La3MgY2 in P4/mmm by optB88-vdW → volume 33.1 Å³/atom
Al2B2P3Sb in R3m by r2SCAN+SOC → volume 17.8 Å³/atom
Cs8P2S in Immm by r2SCAN+rVV10 → volume 40.6 Å³/atom
Bi3Eu2Na3Sr in Amm2 by r2SCAN+rVV10 → volume 32.1 Å³/atom
zinc-blende CdS in F-43m by PET-OMAD-S (machine-learned potential) → volume 24.7 Å³/atom; vs observed: volume = 24.81 Å³/atom (diffraction)
Fe4MoTi in F-43m by r2SCAN → volume 13.1 Å³/atom
Li2NiO2 in R-3m by PBEsol → volume 10.2 Å³/atom; vs observed: Li2NiO2 (Immm): volume = 9.39 Å³/atom (diffraction)
La5Al2Sb in I4/mcm by r2SCAN → volume 31.6 Å³/atom
Be2CdS2Se2Te2Zn3 in P1 by PBEsol → volume 21.8 Å³/atom
V4AlInC2 in P-6m2, 1 + 1 superlattice by PET-MAD-S 1.6 (machine-learned potential) → volume 12.6 Å³/atom
Cu2Si2Y in I4/mmm by r2SCAN → volume 15.6 Å³/atom
CoAu3Sn4 in P-3m1 by PET-OMat-S (machine-learned potential) → volume 21.8 Å³/atom
Al2Ge2Sr3 in Immm by r2SCAN → volume 28.3 Å³/atom
ordered Hf0.5Ti0.5Mn2 in F-43m by PET-OMat-S (machine-learned potential) → volume 13.3 Å³/atom
In4IrY in Pmma by r2SCAN → volume 22.6 Å³/atom
EuGe in Cmcm by r2SCAN → volume 26.1 Å³/atom
Cr8GaS16Zn3 in R3m by r2SCAN → volume 17.9 Å³/atom
In3La3Zn8 in Immm by r2SCAN → volume 21.3 Å³/atom
CuO6Pt2 in Pnnm by r2SCAN → volume 10.4 Å³/atom
F6NbRa in C2/m by r2SCAN → volume 16.0 Å³/atom
Ga6S3Se2Te in P3m1, +0.5% uniaxial strain along [1-100] by r2SCAN+D3(BJ) → volume 23.9 Å³/atom
Be2ISb in I-42d by HSE06+D3 → volume 22.4 Å³/atom
Ba2MgPtO6 in Fm-3m by r2SCAN → volume 13.2 Å³/atom
Al2O6Te in P321 by r2SCAN → volume 9.6 Å³/atom